According to hybrid DFT (HSE06), OsSr2LiN4 in P2_1/m, no. 11 has a calculated band gap E_g of 0.86 eV.
At the DFT (PBEsol) level, Sn3GeSi2 in C222, no. 21 (remark: doubtful: it relaxed to a cell whose proportions differ from the given one's by over 8%) shows a calculated band gap E_g of 0.12 eV.
According to r²SCAN+U, SrZnFeP2O8 in P-1, no. 2 has a calculated band gap E_g of 3.19 eV.
According to MS2, Hg3PbTe4 in Amm2, no. 38 has a calculated band gap E_g of 0.00 eV.
According to hybrid DFT (HSE06), Cr8GaZn3S16 in R3m, no. 160 has a calculated band gap E_g of 0.00 eV.
According to hybrid DFT (HSE06), Cu4Ca2GeSi3 in P-4m2, no. 115 has a calculated band gap E_g of 0.00 eV.
At the DD-r²SCANH level, NaGeCl3 in R3c, no. 161 (+1.5% (0001) biaxial strain) shows a calculated band gap E_g of 6.61 eV.
At the hybrid DFT (HSE06) level, SnCa2GeO6 in I4/m, no. 87 (using the Ca2TiGeO6 cell parameters) shows a calculated band gap E_g of 4.72 eV.
At the DFT (r2SCAN) level, AlPd8 in I4/mmm, no. 139 shows a calculated band gap E_g of 0.00 eV.
At the hybrid DFT (HSE06) level, Ba3SrSi2O8 in P-3m1 shows a calculated band gap E_g of 6.17 eV.
According to HSE06+D3(BJ), nitrogen in C2/c, no. 15 (P = 2 GPa) has a calculated band gap E_g of 9.12 eV. Experiment gives N2 (Pa-3) an optical gap of 8.5 eV (film, 6 K, VUV absorption).
At the hybrid DFT (HSE06) level, RbLi2Bi2SbSe3S3 in C2/m shows a calculated band gap E_g of 1.76 eV.